Crystal & Space group & Theory & Average volume per atom [Å³/atom] & measured \\
\hline
Cu3Au-type HfIr$_3$ & - & PBEsol & 15.1 & volume = 15.23 Å³/atom (diffraction) \\
intermetallic Ca$_6$MgCd$_2$ & No. 71 & r2SCAN & 34.8 & - \\